Computed values

* BaAu2SnS2Se2 (space group C2), on the lattice of BaAg2SnS2Se2: DFT (PBEsol) (remark: without LO-TO splitting) highest zone-center phonon 324 cm⁻¹
* Sc2OS2 (space group Cmc21): MACE-MPA-0+D3(BJ) (machine-learned potential) (remark: without LO-TO splitting) highest zone-center phonon 467 cm⁻¹
* zinc-blende SiGe (space group F-43m, No. 216): DFT (PBEsol) (remark: without LO-TO splitting) highest zone-center phonon 407 cm⁻¹; vs experiment: Si0.5Ge0.5 (diamond-type random alloy, Fd-3m): highest zone-centre phonon = 490 cm⁻¹ (film, 300 K, Raman scattering)
* CdHg3STe3 (space group Amm2, No. 38), +1.6% biaxial strain in the (001) plane, other dimensions held: PET-OMAD-S (machine-learned potential) (remark: without LO-TO splitting) highest zone-center phonon 208 cm⁻¹
* Rh2O3 (space group R-3c, No. 167): PBE0 (remark: without LO-TO splitting) highest zone-center phonon 675 cm⁻¹
* Ti3Cu2Al (space group P4/mmm, No. 123): DFT (PBEsol) (remark: without LO-TO splitting) highest zone-center phonon 323 cm⁻¹
* cinnabar (HgS) (space group P3_221, No. 154): DFT (PBEsol) (remark: without LO-TO splitting) highest zone-center phonon 330 cm⁻¹; vs experiment: highest zone-centre phonon = 347.6 cm⁻¹ (cinnabar, powder, Raman spectroscopy)
* Ni2B (space group I4/mcm, No. 140), -2.4% uniaxial strain along [001]: PET-OMAD-S (machine-learned potential) (remark: without LO-TO splitting) highest zone-center phonon 494 cm⁻¹
* TiCo4Al3 (space group I4/mmm): PET-OMat-S (machine-learned potential) (remark: without LO-TO splitting) highest zone-center phonon 376 cm⁻¹
* Ta2CoIr3 (space group R-3m, No. 166): hybrid DFT (HSE06) (remark: doubtful: the cells may be in different spin or electronic states, so their differences needn't come from the stated change; without LO-TO splitting) highest zone-center phonon 319 cm⁻¹
* AuCd2InSe4 (space group Cm, No. 8): DFT (PBEsol) (remark: without LO-TO splitting) highest zone-center phonon 207 cm⁻¹
* MgCdGe2P3As (space group P1, No. 1), +4.5% uniaxial strain along [010], other dimensions held: DFT (r2SCAN) (remark: without LO-TO splitting) highest zone-center phonon 354 cm⁻¹
* Ga7AlSe8 (space group P3m1, No. 156): rVV10 (remark: without LO-TO splitting) highest zone-center phonon 391 cm⁻¹
* RhAsSe (space group P2_13, No. 198): PET-MAD-S 1.6 (machine-learned potential) (remark: without LO-TO splitting) highest zone-center phonon 270 cm⁻¹
* Li2Sc2Se3Te (space group C2, No. 5): PET-MAD-S 1.6 (machine-learned potential) (remark: without LO-TO splitting) highest zone-center phonon 311 cm⁻¹
* RbYSnBr6 (space group P312, No. 149): DFT (PBEsol) (remark: without LO-TO splitting) highest zone-center phonon 194 cm⁻¹
* Pb3Sn3Se2Te4 (space group C2/m, No. 12): PET-MAD-S 1.6 (machine-learned potential) (remark: without LO-TO splitting) highest zone-center phonon 126 cm⁻¹
* Hf3W3Ge2Si (space group P-62m), on the lattice of Ti3W3Ge2Si: hybrid DFT (HSE06) (remark: without LO-TO splitting) highest zone-center phonon 486 cm⁻¹
* Ba2GeTe2Se2 (space group P21/m): r2SCAN+rVV10 (remark: without LO-TO splitting) highest zone-center phonon 272 cm⁻¹
* AgInSn2 (space group P4/mmm), +6.75% shear strain between [100] and [001]: PET-OMat-S (machine-learned potential) (remark: without LO-TO splitting) highest zone-center phonon 115 cm⁻¹
* CClN (space group I4mm), at 4 GPa: HSE06+D3 (remark: without LO-TO splitting) highest zone-center phonon 2353 cm⁻¹; vs experiment: CClN (Pmmn) at ambient pressure: highest zone-centre phonon = 2210 cm⁻¹ (polycrystal, 78 K, Raman)
* RbHS (space group Cmcm, No. 63), at 3 GPa, started as Cmcm: r2SCAN+D3(BJ) (remark: without LO-TO splitting) highest zone-center phonon 2683 cm⁻¹
* Ti8GeSi7 (space group P-1, No. 2): DFT (r2SCAN) (remark: without LO-TO splitting) highest zone-center phonon 461 cm⁻¹
* Cu3Co (space group R-3m, No. 166): PET-OMat-S (machine-learned potential) (remark: without LO-TO splitting) highest zone-center phonon 265 cm⁻¹
* EuFe4Al8 (space group I4/mmm, No. 139): DFT (r2SCAN) (remark: without LO-TO splitting) highest zone-center phonon 370 cm⁻¹
* L12 ZrPt3: WC (remark: without LO-TO splitting) highest zone-center phonon 174 cm⁻¹
* CuSnSbSe3 (space group P2_1/m, No. 11): r2SCAN+rVV10 (remark: has imaginary modes; without LO-TO splitting) highest zone-center phonon 183 cm⁻¹
* SrMoAsO6 (space group P312, No. 149): hybrid DFT (HSE06) (remark: without LO-TO splitting) highest zone-center phonon 760 cm⁻¹
* NiInGe (space group F-43m): PET-OMat-S (machine-learned potential) (remark: without LO-TO splitting) highest zone-center phonon 182 cm⁻¹
* BaSeO3 (space group P2_1/m, No. 11): PET-OMAD-S (machine-learned potential) (remark: without LO-TO splitting) highest zone-center phonon 777 cm⁻¹